{"compound": "triclinic RaCdAs2O7", "space_group": "P-1", "method": "r²SCAN", "mean atomic volume [Å³/atom]": 15.2}
{"compound": "trigonal Zn7Al2", "space_group": "P-31m", "method": "r²SCAN", "mean atomic volume [Å³/atom]": 14.8}
{"compound": "hexagonal SrHgSn", "space_group": "P63mc", "system": "[0001] axis strained uniaxially by +1%", "method": "r²SCAN+SOC", "mean atomic volume [Å³/atom]": 29.3}
{"compound": "tetragonal RuPt", "space_group": "P4/mmm", "method": "r²SCAN", "mean atomic volume [Å³/atom]": 14.3}
{"compound": "Pd5Al6", "space_group": "Immm", "method": "r²SCAN", "mean atomic volume [Å³/atom]": 14.9}
{"compound": "rhombohedral KLiMn2F6", "space_group": "R3", "method": "r²SCAN+U", "mean atomic volume [Å³/atom]": 13.3}
{"compound": "Ti4ZnBi2", "space_group": "I4/mcm", "method": "GGA-PBEsol", "mean atomic volume [Å³/atom]": 19.1}
{"compound": "orthorhombic PdGeTe", "space_group": "Pca21", "method": "r²SCAN", "mean atomic volume [Å³/atom]": 21.2}
{"compound": "monoclinic CsRb2NbSe3Te", "space_group": "Cm", "system": "[010] axis strained uniaxially by +1%", "method": "AM05", "mean atomic volume [Å³/atom]": 40.5}
{"compound": "tetragonal Y4AgZn", "space_group": "P4/mmm", "method": "r²SCAN+D3(BJ)+SOC", "mean atomic volume [Å³/atom]": 26.5}
{"compound": "Ni2AgZn", "space_group": "P4/mmm", "system": "at 6 GPa", "method": "vdW-DF2", "mean atomic volume [Å³/atom]": 13.7}
{"compound": "orthorhombic CsSCN", "space_group": "Pnma", "method": "PBEsol, at 300 K with vibrations, on the crystal relaxed again in that", "mean atomic volume [Å³/atom]": 27.2, "experiment": "volume = 26.31 Å³/atom (diffraction)"}
{"compound": "Heusler HfPd2Sn", "space_group": "Fm-3m", "system": "-0.8% biaxial strain in the (001) plane", "method": "HSE", "mean atomic volume [Å³/atom]": 17.6}
{"compound": "cubic Fr2PCl7", "space_group": "Fm-3m", "method": "r²SCAN+rVV10", "mean atomic volume [Å³/atom]": 29.0}
{"compound": "Cs2ZrF6", "space_group": "P-3m1", "method": "optB88-vdW", "mean atomic volume [Å³/atom]": 19.4, "experiment": "volume = 19.81 Å³/atom (diffraction)"}
{"compound": "Hf2ZrRh", "space_group": "P4/mmm", "system": "+0.8% uniaxial strain along [110]", "method": "r²SCAN+SOC", "mean atomic volume [Å³/atom]": 19.8}
{"compound": "orthorhombic HfTaPt4", "space_group": "Cmmm", "method": "HSE", "mean atomic volume [Å³/atom]": 16.6}
{"compound": "monoclinic SrLa2Ni", "space_group": "C2/m", "method": "r²SCAN", "mean atomic volume [Å³/atom]": 37.8}
{"compound": "YTeBr", "space_group": "Pmmn", "system": "+1% biaxial strain in the (001) plane", "method": "LDA", "mean atomic volume [Å³/atom]": 32.9}
{"compound": "FePt5Cu2", "space_group": "I4/mmm", "method": "r²SCAN", "mean atomic volume [Å³/atom]": 14.1}
{"compound": "orthorhombic Mg2VGa3", "space_group": "Cmcm", "method": "r²SCAN", "mean atomic volume [Å³/atom]": 17.4}
{"compound": "cubic CoIn", "space_group": "Pm-3m", "method": "AM05", "mean atomic volume [Å³/atom]": 14.6}
{"compound": "monoclinic Sr2GdRuO6", "space_group": "P21/c", "method": "r²SCAN", "mean atomic volume [Å³/atom]": 13.9}
{"compound": "monoclinic Li7Cu", "space_group": "C2/m", "method": "GGA-PBEsol", "mean atomic volume [Å³/atom]": 17.6}
{"compound": "scheelite-type SrMoO4", "method": "PET-OMATPES (a learned potential that was trained on r²SCAN), at its own relaxed structure and not DFT's", "mean atomic volume [Å³/atom]": 14.6, "experiment": "volume = 14.64 Å³/atom (298 K, diffraction)"}
{"compound": "Al3BSb4", "space_group": "Amm2", "method": "revTPSS", "mean atomic volume [Å³/atom]": 26.5}
{"compound": "monoclinic Na3DyCl6", "space_group": "P21/c", "method": "r²SCAN+rVV10", "mean atomic volume [Å³/atom]": 24.2, "experiment": "volume = 25.48 Å³/atom (293 K, diffraction)"}
{"compound": "trigonal KRhS2", "space_group": "P-3m1", "method": "PET-OMat-S (machine-learned potential)", "mean atomic volume [Å³/atom]": 20.6}
{"compound": "cubic YAgCuIn", "space_group": "F-43m", "method": "GGA-PBEsol", "mean atomic volume [Å³/atom]": 19.0}
{"compound": "monoclinic NiMo2Si2", "space_group": "C2/m", "method": "r²SCAN", "mean atomic volume [Å³/atom]": 13.2}
{"compound": "trigonal TiPt2S2Se4", "space_group": "P3m1", "method": "rev-vdW-DF2", "mean atomic volume [Å³/atom]": 20.7}
{"compound": "Sc2AlSi2", "space_group": "P4/mbm", "method": "r²SCAN", "mean atomic volume [Å³/atom]": 17.3}